trigonal RbScSbH (P3m1, #156) | DFT (LDA) | enthalpy of formation: -0.51 eV/atom
tetragonal ordered SrZr0.5Ti0.5N2 (P4/nmm, #129) | DFT (r2SCAN) | enthalpy of formation: -1.58 eV/atom
orthorhombic RbBe2B2O4(BO3) (Pmn2_1, #31) | DFT (r2SCAN) | enthalpy of formation: -2.69 eV/atom
monoclinic SnTeS4 (P2/m, #10) | DFT (LDA) (remark: doubtful: it includes the strain energy of another functional's geometry) | enthalpy of formation: -0.26 eV/atom
NiPd3InBi (P3m1) | MACE-MPA-0 (machine-learned potential) | enthalpy of formation: -0.22 eV/atom
Sc3Pd2Zn3Ga (P-6) | PBEsol+D3(BJ)-ATM | enthalpy of formation: -0.66 eV/atom
orthorhombic CaYPt2Ga (Imm2, #44) | DFT (LDA) (remark: doubtful: it includes the strain energy of another functional's geometry) | enthalpy of formation: -1.03 eV/atom
orthorhombic Y6RuRh5 (Cmmm, #65) | PET-OMat-S (machine-learned potential) | enthalpy of formation: -0.75 eV/atom
hexagonal YbCdGe (P-62m, #189) | DFT (r2SCAN) | enthalpy of formation: -0.60 eV/atom
monoclinic SrGaWO5 (C2/c, #15) | r2SCAN+U | enthalpy of formation: -2.53 eV/atom
tetragonal Y3Co2Ga (P4/mmm, #123) | SevenNet-l3i5 (machine-learned potential) | enthalpy of formation: -0.30 eV/atom
orthorhombic ordered Ba0.25Sr0.625Ca0.125 (Pbam, #55) | DFT (r2SCAN) | enthalpy of formation: -0.01 eV/atom
tetragonal Y2ZrAs3 (I4/mmm, #139) | MACE-MPA-0 (machine-learned potential) | enthalpy of formation: -1.38 eV/atom
HfZrW4 (F-43m) | DFT (r2SCAN) | enthalpy of formation: -0.15 eV/atom
Rb2La2PuO6 (C2/m) | DFT (r2SCAN) | enthalpy of formation: -2.99 eV/atom
hexagonal SrMgAl4 (P6/mmm, #191) | hybrid DFT (HSE06) (remark: doubtful: it includes the strain energy of another functional's geometry) | enthalpy of formation: -0.15 eV/atom
AsOF (P21/c) | DFT (LDA) (remark: doubtful: it includes the strain energy of another functional's geometry) | enthalpy of formation: -1.77 eV/atom
Bi2S2Te (Immm) | PET-OMat-S (machine-learned potential) | enthalpy of formation: -0.25 eV/atom
Mg2CdHgZnSe5 (Cm) | DFT-PBEsol | enthalpy of formation: -0.76 eV/atom
orthorhombic nickel disilicide (Cmcm, #63) | DFT (r2SCAN) | enthalpy of formation: 0.00 eV/atom; vs lab value: NiSi2 (Fm-3m): formation enthalpy -86.5 kJ/mol (298 K)
triclinic FeTcO3 (P-1, #2) | r2SCAN+U | enthalpy of formation: -1.63 eV/atom
full-Heusler MnCo2Si | DFT-PBEsol | enthalpy of formation: -0.49 eV/atom; vs lab value: formation enthalpy -169.6 kJ/mol (powder, 298 K, high-temperature direct synthesis calorimetry)
Li2ZrTeO6 (R3) | DFT (r2SCAN) | enthalpy of formation: -2.30 eV/atom
orthorhombic VCr3Mn (Cmmm, #65) | DFT (r2SCAN) | enthalpy of formation: -0.08 eV/atom